Simulation summary

Au2SnS3 [Cmc21] by r2SCAN+rVV10 and r2SCAN → elastic stiffness constant C11 21.2 GPa, elastic stiffness constant C12 17.7 GPa, elastic stiffness constant C13 15.7 GPa, elastic stiffness constant C22 45.7 GPa, elastic stiffness constant C23 30.5 GPa, elastic stiffness constant C33 40.3 GPa
Na2Cu3(SeO3)4·4H2O [P2_1/c, monoclinic] by r²SCAN → formation energy from the elements -1.04 eV/atom
Fe2InI8 [Cm] by r2SCAN+U+rVV10 → mean Bader atomic volume of iron 14.9 Å^3, mean Bader atomic volume of indium 18.1 Å^3, mean Bader atomic volume of iodine 47.4 Å^3
MnTiNbSe4 [P1, triclinic] by r²SCAN → per-atom electron population of the occupied Se(4p) states 4.6, Se 4p-band center vs. EF (occupied states) -3.78 eV
AuBO3 [P2_1/c, monoclinic] by r2SCAN+rVV10 → dNN(B–O) 1.35 Å, dNN(Au–O) 1.98 Å
CuAgP2O4 [P1, triclinic] by MACE-MPA-0 (machine-learned potential) → min. optical phonon freq. at Γ (imag. as negative) 48.01 cm^-1
O-Hf-Si-N glass (18.2 at.% Hf, 18.2 at.% Si and 18.2 at.% N, balance O), F at the O position, averaged over sites, EF = E_VBM, relative to F2 and O2 molecules by HSE (remark: this method failed its lab check in oxides; a learned potential made the glass; the carrier often lies away from the defect) → formation energy in charge state 0 1.51 eV
BaHg2O2Cl2 [P4/mbm] by r²SCAN → electron density-of-states effective mass 0.41 mₑ, conduction-band effective DOS at 300 K 6.5e+18 per cm³, energy offset of the second conduction band from the first 1.05 eV, valence-band hole effective mass 1.2 mₑ, mh* (DOS) 2.1 mₑ, valence-band effective DOS at 300 K 7.6e+19 per cm³
Lu2CdS4 thiospinel by HSE → atomic volume 24.4 Å³ per atom; vs expt.: volume = 23.41 Å³/atom (diffraction)
MAX-phase Ta2GaC by r²SCAN → dNN(Ta–C) 2.18 Å, dNN(Ta–Ga) 2.81 Å
Zr0.7Y0.22La0.08O1.85 glass by r²SCAN (remark: a learned potential made the glass) → static relative permittivity 22.765
Mn2FeAl3 [P4/mmm, tetragonal] by PET-OMat-S (machine-learned potential) → Hill-averaged shear modulus GH 61.72 GPa, E_VRH 158.4 GPa, elastic stiffness c11 240.8 GPa, elastic stiffness c12 96.68 GPa, elastic stiffness c13 120.0 GPa, elastic stiffness c33 107.7 GPa
Y4RhPt3 [Pmm2], (010) surface, ending in Y2Pt2 over Y2RhPt and, on the other side, ending in Y2RhPt over Y2Pt2 by r²SCAN → average surface energy 1.42 J m-2, tensile surface stress averaged over both faces and all in-plane directions 1.3 N/m
4H-SiC [P63mc], interstitial Fe by HSE → E_ZPL (hole capture, initial charge 0) 2.08 eV, lattice relaxation energy for hole capture by the 0 charge state 0.70 eV, PL band width W(300 K) for hole capture by the 0 state 0.53 eV
VCuSb [I4/mmm, tetragonal] by r²SCAN → formation energy from the elements -0.13 eV/atom
Al3Pt2 [P-3m1, trigonal] by GAM → computed electronic band gap 0.00 eV
Ge3MoN3 [P-1, triclinic] by r²SCAN → mass per unit volume 6.13 g/cm³, energy above the convex hull of competing phases 59 meV atom⁻¹, crystal binding energy relative to isolated atoms 4.72 eV/atom, Fermi-level density of states 0.08 per eV per atom
InAlS3 [P6_1, hexagonal] by r2SCAN+rVV10, without spin-orbit coupling, over all directions → effective mass of electrons 0.77 mₑ
Ag2In2TeSe3 [C2, monoclinic], Te vacancy, Δμ at the growth limit of lowest defect ΔHf by r2SCAN+rVV10 with HSE06 band edges (remark: further charges may be stable) → formation energy for EF in the middle of the band gap 1.71 eV
BaFe2(PO4)2 [P1] by r2SCAN+U shifted to the HSE06 gap → principal refractive index at 589 nm (axis nearly normal to the ab plane) 1.78, n(589 nm, E nearly ⊥ ac) 1.80, index of refraction at 589 nm along a principal axis tilted 3° from a 1.83
WNbRuNi [Pmmm, orthorhombic] by SCAN → atomic volume 14.2 Å³ per atom
Zr5TiZn6 [Cmmm, orthorhombic] by r²SCAN → intraband plasma frequency 1.67 eV, root mean square (RMS) electron velocity on the Fermi surface 3.36 ×10⁵ m/s, ρλ 61.7 ×10⁻¹⁶ Ω m², min. plasma freq. 1.62 eV, ωp,max 1.72 eV, ρ0λ along the best axis 59.1 ×10⁻¹⁶ Ω m²
film of bcc Na(110) on hexagonal Ta2AlC(0001) by r2SCAN+rVV10 → work of separation (WoS) 1.60 J m-2, shortest film–substrate distance 3.06 Å, work function difference (Na minus Ta2AlC) -2.16 eV
CsMgP [P4/nmm], temperature: 300 by Boltzmann equation in PET-MAD, on a structure that the potential relaxed and DFT didn't → coherence (tunnelling) conductivity normalised to total κL at 300 K (BTE, MLIP force constants) 1.97 %, relative weight of the four-phonon channel in the scattering of phonons that carry heat, from MLIP-based Boltzmann transport at 300 K 13.3 %, MFP below which phonons contribute 50% of κ_lat at 300 K (ML potential, BTE) 17.7 nm, lattice thermal conductivity κa at 300 K (Boltzmann transport, ML potential) 4.63 W/(m·K), lattice thermal conductivity κb at 300 K from BTE calculations with an ML potential 4.63 W/(m·K), lattice thermal conductivity along the c axis at 300 K (BTE, MLIP) 1.20 W/(m·K)
InGaCdO4 [Imma, orthorhombic] by r²SCAN → min. optical phonon freq. at Γ (imag. as negative) 99.18 cm^-1, lattice thermal conductivity at 300 K, averaged over x, y and z 11.69 W/(m·K), mean κ_lat of the monoisotopic crystal at T = 300 K 11.80 W/(m·K)
RaMn(CO3)F2 [P6_3/m, hexagonal] by r2SCAN+U → Curie–Weiss temperature -36 K
C11H10N2O6 [P-1, triclinic] by r2SCAN+rVV10 → average QTAIM charge of C 0.51 e, average QTAIM charge of H 0.10 e, average QTAIM charge of O -0.95 e, average QTAIM charge of N -0.46 e
RbPbIn2Br5 [Cmc2_1, orthorhombic] by r2SCAN+rVV10 → formation energy from the elements -1.04 eV/atom
P63/mmc Zr(0001) on Fm-3m Ir2P(111), fit 2 by r2SCAN+rVV10 → work of separation (WoS) 4.71 J m-2, shortest film–substrate distance 2.51 Å, work function difference (Zr minus Ir2P) -0.824 eV
InAl7N8 [Cm, monoclinic], antisite In on the Al sublattice, 2a site at x = 0.09, y = 0, z = 0.67, in equilibrium with the competing phases the host would decompose into by r2SCAN with HSE06 band edges → formation energy for EF in the middle of the band gap 0.28 eV
rock-salt uranium monobismuthide by HISS → density of states N(E) averaged over approximately EF ± 0.2 eV 0.060 states/eV per atom, spin polarization near EF 70.13 %, highest spin moment of any atom 2.876 μ_B; vs expt.: ordered moment = 3 μB (for U)
Ag2Al2SeS3 [C2, monoclinic] by B3LYP → formation energy from the elements -1.00 eV/atom